Calculated properties

Within r²SCAN+rVV10, triclinic Tl2AsHS4 (No. 1) is found to have a volume of 23.9 Å³ per atom.
(H3O)In(HPO3)2 (P63mc) was studied in r²SCAN+rVV10, where its volume equals 10.8 Å³ per atom. Experiment gives it a volume of 11.31 Å³/atom (293 K, diffraction).
trigonal La2Au6Al (No. 164) was studied in vdW-DF3-opt2, where its volume equals 21.5 Å³ per atom.
monoclinic C14H16N2O6 (No. 14) was studied in r²SCAN+rVV10, where its volume equals 8.8 Å³ per atom.